First-principles data

aluminum nitride, -0.5% equibiaxial strain in (0001) | DFT (PBEsol) | elastic stiffness c33: 371.9 GPa | elastic stiffness c44: 108.9 GPa | E(ε) − E(0): 0.775 meV per atom | mean in-plane stress (negative in compression): -2.313 GPa | Hill-averaged Poisson ratio: 0.258 | longitudinal sound speed in the polycrystalline material: 10.60 km s⁻¹; vs observed: unstrained AlN (P63mc): C33 389 GPa, C44 124.6 GPa (single crystal, ultrasonic pulse-echo), Poisson's ratio 0.24 (ceramic), longitudinal speed of sound 10.92 km/s (single crystal, average of measured single-crystal elastic constants)